We ran DFT (r2SCAN) on WNb₂O₈ (#31) and found that its volumetric mass density is 5.36 g/cm3, its decomposition energy ΔE_d (compound minus competing phases) is 9 meV atom⁻¹ and its cohesive energy is 6.63 eV/atom.

We ran DFT (LDA) on ordered Hf₀.₇₅Ti₀.₂₅Se₁.₂₅Te₀.₇₅ (#156) (under uniaxial strain of +0.8% in the [11̄00] direction) and found that its calculated band gap is 0.00 eV.

When SnTiRu₂ (#139) is calculated with hybrid DFT (HSE06), the calculated band gap is 0.99 eV.

When cubic C(111) with a cubic HfRu(111) overlayer is calculated with r²SCAN+rVV10, the shortest nearest-neighbour distance across the interface is 2.09 angstrom.

We ran DFT (r2SCAN) on Zn₆AuRh (#69) and found that its plasma energy is 6.61 eV, its root-mean-square Fermi velocity is 8.71 ×10⁵ m/s, its resistivity–mean free path product (ρλ) is 10.3 ×10⁻¹⁶ Ω m², its ω_p,min is 5.75 eV, its largest intraband plasma frequency is 7.12 eV and its ρλ product along the best axis is 8.69 ×10⁻¹⁶ Ω m².

When ordered SnS₀.₅SeTe₀.₅ (#156) is calculated with r²SCAN+rVV10, the a-axis length is 3.847 angstrom, the unit cell dimension c is 12.61 angstrom, the volumetric mass density is 5.702 g/cm3 and the mean nearest-neighbour distance is 2.720 angstrom.

We ran DFT-PBEsol on Zn₂Pd₃NiCa₄ (#5) and found that its electronic DOS in a window of about ±0.2 eV centered on the Fermi energy is 0.431 states/eV per atom, its polycrystalline shear modulus in the Voigt-Reuss-Hill approximation is 29.58 GPa, its Hill Young's modulus E_H is 77.79 GPa, its ν_H is 0.315, its longitudinal wave speed c_L in a polycrystal is 4.455 km/s and its polycrystalline transverse sound velocity is 2.316 km/s.

When AlZn₂Pt₅ (#55) is calculated with DFT (r2SCAN), the absorptive part of the interband relative permittivity at 0.5 eV is 65, the absorptive part of the interband relative permittivity at 0.75 eV is 49, the absorptive part of the interband relative permittivity at 1 eV is 38, the absorptive part of the interband relative permittivity at 1.25 eV is 44, the absorptive part of the interband relative permittivity at 1.5 eV is 49 and the absorptive part of the interband relative permittivity at 2 eV is 24.

We ran DFT (r2SCAN) on BaYAgSe3 (Cmcm) (+2% biaxial strain in the (001) plane) and found that its atomic volume is 28.0 Å³/atom. Measurements on unstrained BaYAgSe3 (Cmcm) find a volume of 26.36 Å³/atom (diffraction).

When PtSnS₄ (#156) (-1% biaxial strain parallel to (0001)) is calculated with PET-OMAD-S+D3(BJ) (machine-learned potential) (remark: doubtful: it relaxed to a cell whose proportions differ from the given one's by over 8%), the E(ε) − E(0) is 2.183 meV atom⁻¹ and the average in-plane normal stress (+ tensile, − compressive) is -1.849 GPa.

When a cobalt dopant on a silicon site in tetragonal SiS₂ (growth conditions giving the lowest defect formation energy) is calculated with r²SCAN with HSE06 band edges, the formation energy with the Fermi level at midgap is 1.26 eV.

We ran SevenNet-0 (machine-learned potential) on ordered In₀.₆Al₀.₄P₀.₄Sb₀.₆ (#160) and found that its lowest zone-centre optic mode frequency (negative when imaginary) is 27.45 cm^-1.

We ran r²SCAN with HSE06 band edges on Li on Mg's site in Mg8B5N10I (Imma) (site 8i at 0.2 0.25 0.03, in the growth that favours it most) (remark: further charges may be stable) and found that its formation energy in the 0 charge state with the Fermi level at the valence band maximum is 2.82 eV and its formation energy in the -1 charge state with the Fermi level at the valence band maximum is 3.96 eV.

We ran DFT-PBEsol on Nb₂YGdO₈ (#119) and found that its atomic volume is 14.6 Å³/atom.

We ran N12 on ordered CdS₀.₇₅Te₀.₂₅ (#8) (remark: without LO-TO splitting) and found that its highest optical phonon frequency at Γ is 272 cm^-1.

When HfCu₂Se₂S (#12) is calculated with hybrid DFT (HSE06), the calculated smallest direct band-gap energy E_g,dir is 1.58 eV, the calculated band gap including spin-orbit coupling is 1.36 eV and the calculated min. direct gap (incl. SOC) is 1.57 eV.

We ran r²SCAN+SOC on C10H8ClMnN3O2 (P-1) and found that its magnetocrystalline anisotropy energy per unit volume is 0.010 MJ/m³ and its MCA energy is 0.017 meV per magnetic atom.

We ran DFT (r2SCAN) on TlKH₂Br₄ (#97) (lattice fixed to that of KTlH₂Cl₄) and found that its lowest zone-centre optic mode frequency (negative when imaginary) is 15.03 cm^-1, its average high-frequency dielectric constant is 3.887, its directionally averaged long-wavelength refractive index is 1.972 and its signed birefringence (n_ε − n_ω) is -0.170.

We ran r²SCAN+rVV10 on In2SnSbTe4 (P2/m) and found that its PDOS(E_F) of indium 5s orbitals per eV per atom of In is 0.34, its PDOS(E_F) of indium 5p orbitals per eV per atom of In is 0.12, its PDOS(E_F) of tin 5s orbitals per eV per atom of Sn is 0.099, its PDOS(E_F) of tin 5p orbitals per eV per atom of Sn is 0.29, its PDOS(E_F) of antimony 5s orbitals per eV per atom of Sb is 0.025 and its PDOS(E_F) of antimony 5p orbitals per eV per atom of Sb is 0.30.

We ran HSE06+SOC on mobile holes (h⁺) in ordered Sc₀.₁₂₅Al₀.₈₇₅N (#8) and found that its Seebeck coefficient (1e+18 cm⁻³ doping, 900 K) is 811 uV/K, its Seebeck coefficient (1e+19 cm⁻³ doping, 900 K) is 613 uV/K, its Seebeck coefficient (1e+20 cm⁻³ doping, 900 K) is 415 uV/K and its Seebeck coefficient (1e+21 cm⁻³ doping, 900 K) is 222 uV/K.

When SnBi₂BaS₆ (#146) is calculated with hybrid DFT (HSE06), the calculated smallest direct band-gap energy E_g,dir is 1.94 eV, the calculated band gap including spin-orbit coupling is 1.03 eV and the calculated min. direct gap (incl. SOC) is 1.27 eV.

We ran DFT (r2SCAN) on Ir₃Ba₂ (#64) and found that its 5p-projected electron count per Ba site in the occupied bands is 6.0, its DOS-weighted average of E − E_F over occupied Ba 5p states is -13.49 eV, its 5d-projected electron count per Ir site in the occupied bands is 8.2 and its DOS-weighted average of E − E_F over occupied Ir 5d states is -2.55 eV.

We ran r²SCAN+rVV10 on the PbF₂(111) (fluorite structure)–Cu(111) interface and found that its film–substrate separation is 2.15 angstrom.

We ran r²SCAN+rVV10 on Sr₃Ge₂P₄ (#14) and found that its mean vibrational wavenumber of the Sr sublattice is 114 cm^-1, its mean vibrational wavenumber of the Ge sublattice is 186 cm^-1 and its mean vibrational wavenumber of the P sublattice is 245 cm^-1.